Simulation summary

PBEsol + SOC predicts that WAl5 (#182) has a plasma frequency along the a axis of 4.1 eV and an ωp (E ∥ c) of 3.4 eV.
PBEsol + SOC gives ZrSnTe (P4/nmm) a Drude plasma frequency of 2.1 eV, an rms Fermi velocity √⟨v_F²⟩ of 0.43 ×10⁶ m/s, an electron–phonon coupling-weighted log-average phonon energy ħω_log of 15 meV, a coupling-weighted RMS phonon energy of 17 meV, a λ⟨(ħω)²⟩ of 41 meV² and a median phonon energy weighted by α²F(ω)/ω of 16 meV.
r2SCAN predicts that Ca2Rh2Al (#71) has a Drude plasma frequency of 4.9 eV, an rms Fermi velocity √⟨v_F²⟩ of 0.65 ×10⁶ m/s, a density of states at the Fermi level for both spins of 0.43 per eV per atom, a λe-ph of 0.26, an electron-phonon coupling parameter for transport of 0.27 and a phonon energy at 50% of the integrated transport EPC strength λtr of 12 meV.
r2SCAN predicts that ErOs2Si2 (#139) has a Drude plasma frequency of 4.8 eV, an rms Fermi velocity √⟨v_F²⟩ of 0.54 ×10⁶ m/s, a density of states at the Fermi level for both spins of 0.50 per eV per atom, a λe-ph of 0.36, an electron-phonon coupling parameter for transport of 0.39 and a phonon energy at 50% of the integrated transport EPC strength λtr of 13 meV.
r2SCAN gives La3Se4 (I-43d) a Drude plasma frequency of 2.0 eV, an rms Fermi velocity √⟨v_F²⟩ of 0.19 ×10⁶ m/s, an electron–phonon coupling-weighted log-average phonon energy ħω_log of 9.5 meV, a coupling-weighted RMS phonon energy of 11 meV, a λ⟨(ħω)²⟩ of 190 meV² and a median phonon energy weighted by α²F(ω)/ω of 9.0 meV.
r2SCAN gives cubic dititanium carbide a Drude plasma frequency of 2.7 eV, an rms Fermi velocity √⟨v_F²⟩ of 0.31 ×10⁶ m/s, an electron–phonon coupling-weighted log-average phonon energy ħω_log of 32 meV, a coupling-weighted RMS phonon energy of 42 meV, a λ⟨(ħω)²⟩ of 310 meV² and a median phonon energy weighted by α²F(ω)/ω of 32 meV.
r2SCAN predicts that niobium diboride (#141) has a Drude plasma frequency of 8.2 eV, an rms Fermi velocity √⟨v_F²⟩ of 0.85 ×10⁶ m/s, a density of states at the Fermi level for both spins of 0.33 per eV per atom, a λe-ph of 0.69, an electron-phonon coupling parameter for transport of 0.69 and a phonon energy at 50% of the integrated transport EPC strength λtr of 26 meV. Measurements on NbB2 (P6/mmm) find an electron–phonon coupling constant of 0.36 (polycrystal, by McMillan's formula, McMillan formula from calorimetric Tc and Debye temperature).
r2SCAN gives La2Pd2In (P4/mbm) a Drude plasma frequency of 3.5 eV, an rms Fermi velocity √⟨v_F²⟩ of 0.40 ×10⁶ m/s, an electron–phonon coupling-weighted log-average phonon energy ħω_log of 8.8 meV, a coupling-weighted RMS phonon energy of 10 meV, a λ⟨(ħω)²⟩ of 62 meV² and a median phonon energy weighted by α²F(ω)/ω of 9.1 meV.
PBEsol + SOC predicts that Y2RhIrAl (#44) has a Drude plasma frequency of 3.0 eV, an rms Fermi velocity √⟨v_F²⟩ of 0.37 ×10⁶ m/s, a density of states at the Fermi level for both spins of 0.50 per eV per atom, a λe-ph of 0.44, an electron-phonon coupling parameter for transport of 0.40 and a phonon energy at 50% of the integrated transport EPC strength λtr of 14 meV.
r2SCAN gives Ta2V3Si (#194) a Drude plasma frequency of 3.4 eV, an rms Fermi velocity √⟨v_F²⟩ of 0.28 ×10⁶ m/s, an electron–phonon coupling-weighted log-average phonon energy ħω_log of 19 meV, a coupling-weighted RMS phonon energy of 23 meV, a λ⟨(ħω)²⟩ of 460 meV² and a median phonon energy weighted by α²F(ω)/ω of 22 meV.
r2SCAN predicts that HoRhIn5 (P4/mmm) has a Drude plasma frequency of 5.0 eV, an rms Fermi velocity √⟨v_F²⟩ of 0.83 ×10⁶ m/s, an electron–phonon coupling-weighted log-average phonon energy ħω_log of 11 meV, a coupling-weighted RMS phonon energy of 13 meV, a λ⟨(ħω)²⟩ of 49 meV² and a median phonon energy weighted by α²F(ω)/ω of 11 meV.
r2SCAN predicts that LaZn2Al2 (#139) has a Drude plasma frequency of 4.8 eV, an rms Fermi velocity √⟨v_F²⟩ of 0.76 ×10⁶ m/s, a density of states at the Fermi level for both spins of 0.30 per eV per atom, a λe-ph of 0.28, an electron-phonon coupling parameter for transport of 0.28 and a phonon energy at 50% of the integrated transport EPC strength λtr of 15 meV.
r2SCAN predicts that A15 V3Ir (#223) has a Drude plasma frequency of 4.0 eV, an rms Fermi velocity √⟨v_F²⟩ of 0.44 ×10⁶ m/s, an electron–phonon coupling-weighted log-average phonon energy ħω_log of 25 meV, a coupling-weighted RMS phonon energy of 28 meV, a λ⟨(ħω)²⟩ of 180 meV² and a median phonon energy weighted by α²F(ω)/ω of 28 meV.
PBEsol gives L10 CoNi (P4/mmm) an ωp for majority-spin electrons of 5.5 eV, a majority-spin DOS at EF of 0.15 per eV per atom, a majority-spin electron–phonon coupling constant λ of 0.062, a spin-resolved λtr for the majority channel of 0.061, a Drude plasma energy ħω_p in the minority-spin channel of 4.2 eV and a N(EF) for minority spin of 0.87 per eV per atom.